Compound & Space group & lab value & Method & Incompressibility [GPa] \\
\hline
HfBaN$_2$ & P4/nmm, tetragonal & - & r2SCAN & 112 \\
GaB$_3$P$_4$ & P$\bar{4}$3m, cubic & - & PBEsol & 139 \\
V3Si5P & C2 & - & r2SCAN & 187 \\
half-Heusler ScNiSb & F-43m & - & WC & 115 \\
Al$_3$Mo$_2$Si & C2, monoclinic & - & r2SCAN & 172 \\
zinc-blende GaSb & - & bulk modulus 57 GPa & PBEsol & 52 \\
ZnCr2O2Cl4 & P21/c & - & r2SCAN+rVV10 & 37 \\
InKSe$_2$ & I4/mcm, tetragonal & - & PBEsol & 23 \\